Computed values

formula & space group & system & theory & remark & result & lab value \\
\hline
Sr3Bi2O8 & R-3m & - & GGA-PBEsol & - & calculated smallest direct gap 1.129 eV & - \\
I3NdO9 & P21/c & hydrogen interstitial defect & r2SCAN with HSE06 band edges & further charges may be stable & zero phonon line (hole capture at charge -1) 3.25 eV; relaxation energy (hole capture at charge -1) 1.13 eV; mean phonon energy (hole capture at charge -1) 49 meV; classical barrier to nonradiative capture (hole capture at charge -1) 1.00 eV; emission peak if radiative (hole capture at charge -1) 2.12 eV; emission width at 300 K (hole capture at charge -1) 0.64 eV & - \\
As3Ga4N & P-43m & - & r2SCAN meta-GGA & - & specific heat at 300 K 0.349 J/(g K) & - \\
CoFe2Si & Immm & - & r2SCAN meta-GGA & - & net magnetic moment 1.56 μB per atom & CoFe2Si (F-43m): saturation moment per atom 1.3 μB (polycrystal, 1.8 K, SQUID magnetometry) \\
Nb2Te5Zn2 & P1 & - & r2SCAN+rVV10 & - & density 6.38 g/cm³; energy above competing phases 61 meV/atom; cohesive energy 3.76 eV/atom; states at Fermi level 0.26 per eV per atom & - \\
L12 ScAl3 & Pm-3m & - & PBE0 & - & isotropic shear modulus 80.7 GPa; isotropic Young's modulus 188 GPa; isotropic Poisson's ratio 0.168; elastic constant C11 203 GPa; elastic constant C12 40.1 GPa; elastic constant C13 40.1 GPa & shear modulus 68 GPa (L1_2, 298 K), Young's modulus 166 GPa (L1_2, 298 K), Poisson's ratio 0.22 (L1_2, 298 K) \\
CePu4Co3 & P4/mbm & - & r2SCAN meta-GGA & - & states at Fermi level with spin-orbit coupling 1.22 per eV per atom & - \\
Pnnm PtO2(100) on R-3m Ba3V2O8(01-12) & - & - & r2SCAN+rVV10 & - & work of separation 1.56 J/m²; shortest distance across 2.00 Å; interface dipole 2.45 eV & - \\